DFT results

1. bridgmanite (MgSiO3) [Pnma]: r²SCAN density 4.10 g/cc, ΔE vs. competing phases 201 meV per atom, crystal binding energy relative to isolated atoms 5.85 eV atom⁻¹ [observed: density = 4.1 g/cm³ (perovskite, 298 K, magnesium end-member)]
2. TiGe2 [Immm]: PET-OMat-S (machine-learned potential) atomic volume 16 Å3/atom [observed: TiGe2 (Fddd): volume = 15.97 Å³/atom (diffraction)]
3. Ba2ThO4 [I4/mmm]: r²SCAN density 6.69 g/cc, ΔE vs. competing phases 80 meV per atom, crystal binding energy relative to isolated atoms 6.37 eV atom⁻¹
4. α-SnS: r²SCAN mh* along the heaviest direction 1.19 mₑ, hole density-of-states effective mass 0.61 mₑ, energy separation to the next band at the valence band maximum 0.48 eV, minimum splitting between the top two valence bands near the VBM 0.00 eV [observed: hole mass = 0.95 m_e (orthorhombic, density-of-states)]
5. LiTaOF4 [I-4]: HSE theoretical Eg (direct) 6.12 eV
6. KTlCl4 [I41/a]: r2SCAN+rVV10 density 3.62 g/cc, ΔE vs. competing phases -4 meV per atom, crystal binding energy relative to isolated atoms 2.84 eV atom⁻¹
7. CaCN2 [R-3m], +3% strain applied along the [0001] axis: GGA-PBEsol lowest Γ-point phonon frequency excluding acoustic modes (imaginary reported as negative) 238.0 cm^-1, orientation-averaged phonon thermal conductivity at 300 K 19.20 W m-1 K-1, lattice contribution to the thermal conductivity normal to the c axis at 300 K 17.66 W m-1 K-1, lattice contribution to the c-axis thermal conductivity at 300 K 22.30 W m-1 K-1, mean κ_lat of the monoisotopic crystal at T = 300 K 19.51 W m-1 K-1
8. BaDyFe4O7 [C2]: r2SCAN+U density 5.90 g/cc, ΔE vs. competing phases 48 meV per atom